Computed values

With r2SCAN+rVV10, we obtain for Fe substituting for Al in YIrAl4Si2 [P4/mmm] (1 in 16) a density of states within about 0.4 eV of the Fermi level of 0.265 states/eV per atom, a spin polarisation near the Fermi level of -1.45 %, a net spin moment of the cell of 2.372 μB and a largest spin moment on one atom of 2.632 μB. With rVV10, we obtain for a sheet of Ni3GaTe2 [P63/mmc] (2-layer-thick film) a cleavage energy of 0.57 J/m2. Calculations on Mn2SiO4 [Pnma] with PBE yield an isotropic shear modulus of 38.6 GPa, an isotropic Young's modulus of 104 GPa, an isotropic Poisson's ratio of 0.349, an elastic constant C11 of 144 GPa, an elastic constant C12 of 83.8 GPa and an elastic constant C13 of 74.8 GPa. In experiments on it, the shear modulus is 54.6 GPa (ultrasonic resonance) and the Poisson's ratio is 0.314 (olivine, single crystal, 298 K, Hill average of single-crystal constants, resonance). Calculations on K2Li2TiSe4 [I-42m] with r2SCAN+rVV10 shifted to the HSE06 gap yield an onset of direct absorption at 1 per μm of 3.42 eV, a theoretical onset above band gap of 0.19 eV, an onset of direct absorption at 10 per μm of 3.55 eV, a direct absorption at 589 nm of 0.00 per μm and an efficiency of an ideal solar cell 0.5 μm thick by direct absorption of 1.5 %. Calculations on indium at the aluminum position (InAl) (site 1 of 6) in ordered AlAs0.5Sb0.5 [Pm] (1 out of 12) with PET-OMAD-S (machine-learned potential) yield a substitution energy of 0.40 eV. With r2SCAN + spin-orbit coupling, we obtain for electrons in K2SiAs2 [Ibam] a highest power factor over relaxation time (300 K) of 9.1 ×10¹⁰ W/(m K² s), a highest power factor over relaxation time (600 K) of 27 ×10¹⁰ W/(m K² s) and a highest power factor over relaxation time (900 K) of 45 ×10¹⁰ W/(m K² s). Calculations on AgCuCrF6 [C2/c] with r2SCAN+U yield a field gradient Vzz (Cr) of -1.38 ×10²¹ V/m², a field gradient's asymmetry (Cr) of 0.55, a quadrupole coupling size (Cr) of 5.02 MHz and a highest NQR line (Cr) of 2.63 MHz. With r2SCAN+rVV10, we obtain for YSc2Te4 [Cmcm] a states at the Fermi level per eV per atom of its element (Y 4d) of 0.43, a states at the Fermi level per eV per atom of its element (Sc 3d) of 1.40, a states at the Fermi level per eV per atom of its element (Te 5s) of 0.004 and a states at the Fermi level per eV per atom of its element (Te 5p) of 0.059. Calculations on Ni6IrZn [P4/mmm] with r2SCAN yield an electrons per atom (filled shells, Ni 3d) of 8.8, a band centre from the Fermi level (filled shells, Ni 3d) of -2.22 eV, an electrons per atom (filled shells, Ir 5d) of 8.1, a band centre from the Fermi level (filled shells, Ir 5d) of -3.67 eV, an electrons per atom (filled shells, Zn 3d) of 10 and a band centre from the Fermi level (filled shells, Zn 3d) of -7.43 eV. With r2SCAN + spin-orbit coupling, we obtain for holes in NbP2 [C2/m] (remark: The undoped crystal's own electrons and holes change the coefficient by 10 μV/K or more up to 10²⁰ per cm³ at 300 K, up to 10²¹ at 600 K and up to 10²¹ at 900 K, and the second set's often at heavier doping and lower temperature too. Those values, of which some even have their sign reversed, hang on the overlap, and on giving electrons and holes the same relaxation time. r2SCAN can close a real gap. HSE06 gives these bands no gap) a Seebeck coefficient at 300 K (doping 1e+18 per cm³) of 27 μV/K, a Seebeck coefficient at 300 K (doping 1e+19 per cm³) of 28 μV/K, a Seebeck coefficient at 300 K (doping 1e+20 per cm³) of 38 μV/K and a Seebeck coefficient at 300 K (doping 1e+21 per cm³) of 31 μV/K. With r2SCAN+U, we obtain for AgMgNiF6 [C2/c] a rms displacement along one axis at 298 K (Ag) of 0.088 Å, a rms displacement along one axis at 298 K (Mg) of 0.095 Å, a rms displacement along one axis at 298 K (Ni) of 0.089 Å and a rms displacement along one axis at 298 K (F) of 0.113 Å. Calculations on YPt2Ge [Cmcm] with r2SCAN yield an elastic constant (C44) of 50.7 GPa, an elastic constant (C55) of 74.4 GPa and an elastic constant (C66) of 78.6 GPa.